| crystal | space group | theory | estimated energy of Ce³⁺'s lowest 4f-5d absorption [eV] |
|---|---|---|---|
| La2Al4O9 | Pbam | r2SCAN+U ΔSCF, scaled to measurement | 2.62 |
| Na1 O12 S3 Y1 Zn1 | R3c | PBEsol ΔSCF, scaled to measurement | 3.82 |
| rhombohedral Ca3SiO5 | R3m | r2SCAN+U ΔSCF, scaled to measurement | 3.01 |